Calculations on P substituting for C in a sheet of C (3.12% P) with DFT-r2SCAN yield a valence band maximum below the vacuum level of 4.6 eV.

Calculations on a sheet of WMoSe4 (space group Pm) (4 layers) with DFT (LDA) (remark: doubtful) yield a valence band maximum below the vacuum level of 5.2 eV.

With HSE06@PBE, we obtain for the (0001) facet of trigonal SnO2 (stannic oxide) (space group P3121) (8.5 Å film) a valence band maximum below the vacuum level of 8.9 eV. In the lab, SnO2 (P42/mnm) shows a surface ionisation energy of 8.6 eV.

Calculations on the rhombohedral Pb4SnS2Te3 (11-20) surface (space group R-3m) (4.4 Å film) with BLYP yield a valence band maximum below the vacuum level of 4.4 eV.

Calculations on the trigonal Ge2SiC (11-20) surface (space group P3m1) (9.0 Å film) with RPBE yield a valence band maximum below the vacuum level of 4.5 eV.

Calculations on the (10-10) surface of 4H-SiC (space group P63mc) (5.3 Å film, hydrogen-capped) with DFT-PBEsol yield a valence band maximum below the vacuum level of 5.1 eV.

With DFT-r2SCAN, we obtain for a freestanding sheet of InSe (indium(II) selenide) (+1.6% uniaxial strain in its plane, at right angles to a shortest lattice vector, other dimensions held) a valence band maximum below the vacuum level of 6.2 eV.

With DFT-r2SCAN, we obtain for the cubic TlPaO3 (100) surface (space group Pm-3m) a valence band maximum below the vacuum level of 5.5 eV.

With PBE+D3(BJ), we obtain for the B1 lithium chloride (110) surface (9.0 Å film) a valence band maximum below the vacuum level of 6.6 eV.

With DFT-PBE, we obtain for the rhombohedral InBP2 (11-20) surface (space group R3m) (3.6 Å film) a valence band maximum below the vacuum level of 5.2 eV.

With r2SCAN+D4, we obtain for the (11-20) surface of Al2NP (space group P3m1) (8.7 Å film) a valence band maximum below the vacuum level of 5.3 eV.

Calculations on the trigonal BaCd2Sb2 (01-11) surface (space group P-3m1) with r2SCAN+rVV10 yield a valence band maximum below the vacuum level of 3.9 eV.

With DFT-r2SCAN, we obtain for the orthorhombic barium dichloride (011) surface a valence band maximum below the vacuum level of 7.3 eV.

With DFT-PBE, we obtain for the tetragonal GaAl2As3 (100) surface (space group I-4m2) (8.0 Å film) a valence band maximum below the vacuum level of 5.2 eV.

With DFT (LDA), we obtain for the (11-20) surface of KInS2 (space group R-3m) (5.8 Å film) a valence band maximum below the vacuum level of 4.6 eV.

Calculations on the (010) facet of orthorhombic BOF (boron fluoride oxide) (space group Pmn21) with r2SCAN+D4 yield a valence band maximum below the vacuum level of 10.8 eV.

With DFT-PBE, we obtain for the monoclinic TiGe2O6 (001) surface (space group C2) (5.9 Å film) a valence band maximum below the vacuum level of 7.8 eV.

Calculations on the orthorhombic RbSiN2H (010) surface (space group Cmce) with r2SCAN+rVV10 yield a valence band maximum below the vacuum level of 2.3 eV.

With DFT (LDA), we obtain for a freestanding sheet of monoclinic CdMnCl4 (space group P2/m) (1 layer) a valence band maximum below the vacuum level of 6.5 eV.

With r2SCAN+rVV10, we obtain for the (11-20) surface of AgAlS2 (space group P3m1) a valence band maximum below the vacuum level of 6.0 eV.

With HSEsol, we obtain for a sheet of BiSbS3 (two layers, turned 180°, S over S) (remark: doubtful) a valence band maximum below the vacuum level of 6.5 eV.

With DFT-PBEsol, we obtain for the orthorhombic Si2CGe (100) surface (space group Pmn21) (6.6 Å film) a valence band maximum below the vacuum level of 5.0 eV.

With DFT (LDA), we obtain for a freestanding sheet of monoclinic BiSb3S3Te3 (space group Cm) (2 layers) (remark: doubtful) a valence band maximum below the vacuum level of 5.9 eV.

Calculations on a freestanding sheet of rhombohedral ZrNCl (zirconium chloronitride) (space group R-3m) (1 layer) with DFT-r2SCAN yield a valence band maximum below the vacuum level of 6.9 eV.

With DFT-PBE, we obtain for the trigonal WMoN2 (11-20) surface (space group P3m1) (5.8 Å film) a valence band maximum below the vacuum level of 4.1 eV.

With PBE+D3, we obtain for a freestanding sheet of orthorhombic Sb2Se3 (antimony(III) selenide) (space group Pnma) (2 layers) a valence band maximum below the vacuum level of 5.1 eV. Experimentally, Sb2Se3 (orthorhombic, Pbnm setting, Pnma) has a surface ionisation energy of 5.13 eV ((100) face, XPS valence band edge and secondary electron cut-off).

With DFT-PBE, we obtain for the cubic gallium(III) phosphide (110) surface (7.8 Å film) a valence band maximum below the vacuum level of 5.4 eV. When it is measured, the surface ionisation energy is 6.01 eV ((110) face).

With vdW-DF-C09, we obtain for a freestanding sheet of monoclinic WMoSe2Te2 (space group Cm) (2 layers) a valence band maximum below the vacuum level of 5.0 eV.

Calculations on the (110) surface of chalcopyrite CuInS2 (space group I-42d) (5.9 Å film) with DFT-PBE yield a valence band maximum below the vacuum level of 5.2 eV. Experimentally, CuInS2 (I-42d) has a surface ionisation energy of 5.05 eV.

Calculations on the (100) facet of tetragonal ZrGeO4 (zirconium orthogermanate) (space group I-4m2) (7.7 Å film) with DFT-PBE yield a valence band maximum below the vacuum level of 6.6 eV.

Calculations on the β-NaFeO2-type zinc germanium dinitride (010) surface (13.0 Å film) with HSE06@PBE yield a valence band maximum below the vacuum level of 7.0 eV.

With DFT (LDA), we obtain for the tetragonal Ga4AlP2As3 (100) surface (space group I-4m2) (3.9 Å film) a valence band maximum below the vacuum level of 5.5 eV.